DFT results

Task: estimate the DFT-HSE06 result for Ba<sub>2</sub>LuBiO<sub>6</sub> in R-3, #148.
Answer: formation energy -2.46 eV/atom

Experimentally, unstrained Al (Fm-3m) has a plasma energy of 15.1 eV (Drude plasma energy) and a product of resistivity and mean free path of 7.6 10⁻¹⁶ Ω m² (single crystal, by Fuchs' model, residual resistivity against thickness).
Q: What does RPBE give for aluminum (Al) (+1% isotropic strain within the (110) plane)?
A: The density of states within about 0.2 eV of the Fermi level is 0.412 states/eV per atom, the mean Fermi velocity is 14.52 10⁵ m/s, the Drude plasma energy (mean over directions) is 12.45 eV and the resistivity times mean free path, ρλ (mean over directions) is 5.064 10⁻¹⁶ Ω m².

Task: estimate the HSE06 with spin-orbit coupling result for Ga3Sb2HTe in Cmc21.
Answer: valley splitting of the valence edge in HSE06 0.000 meV and excess of the least direct gap over the band gap with spin-orbit coupling in HSE06 0.25 eV

Task: estimate the DFT-PBE result for LaCoSi in I4<sub>1</sub>md, #109.
Answer: volume 20.2 Å³/atom

Q: What does DFT-PBE give for SmIr2Si2 in I4/mmm?
A: The volume is 17.0 Å³/atom.

Task: estimate the r2SCAN+D4 result for AlTeBr<sub>7</sub> in P2<sub>1</sub>3, #198.
Answer: density 3.50 g/cm³ and energy above competing phases 16 meV/atom

Q: What does r2SCAN+rVV10 give for BaCuP in P63/mmc?
A: The formation energy is -0.90 eV/atom.

As measured, Li2ZrF6 (P-31m) has a volume of 11.09 Å³/atom (diffraction).
Q: What does r2SCAN, at 300 K with vibrations give for trigonal lithium hexafluorozirconate?
A: The volume at 300 K with vibrations by r2SCAN is 11.26 Å³ per atom.

Task: estimate the r2SCAN+rVV10, for the best-conducting or the mean polarisation result for KYI<sub>3</sub> in P6<sub>3</sub>/m, #176.
Answer: photon energy at which transitions between bands give an ε2 of 1 for the best-conducting or the mean polarisation 4.65 eV and energy of the lowest plasmon for the best-conducting or the mean polarisation 1.68 eV

Task: estimate the r2SCAN+U result for NiCoFeO<sub>4</sub> in Imma, #74.
Answer: volume 9.8 Å³/atom

Q: What does DFT-r2SCAN give for CaPtGe in Pnma, #62?
A: The share of sunlight that a flat surface absorbs is 43 %, the plasmonic quality −ε1/ε2 at 633 nm is 0.38, the reflectance at 633 nm is 55 % and the transmittance of daylight through a film 10 nm thick is 47 %.

Q: What does DFT-PBE give for Na<sub>2</sub>ThP<sub>2</sub> in P-3m1, #164?
A: The net magnetic moment is 0.00 μB/atom.

Q: What does PET-OMat-S (machine-learned potential) give for NbTa<sub>2</sub>C<sub>3</sub> in I4/mmm, #139 (remark: without LO-TO splitting)?
A: The highest zone-center phonon frequency is 601 cm-1.

Task: estimate the DFT-r2SCAN result for Ca<sub>3</sub>PdGa<sub>5</sub> in P-62m, #189.
Answer: net magnetic moment 0.00 μB/atom

Task: estimate the r2SCAN+rVV10 result for Na<sub>3</sub>TlI<sub>4</sub> in Pm-3m, #221.
Answer: net magnetic moment 0.00 μB/atom

Q: What does DFT-r2SCAN give for LaPtSb in P6<sub>3</sub>mc, #186?
A: The volume is 25.5 Å³/atom.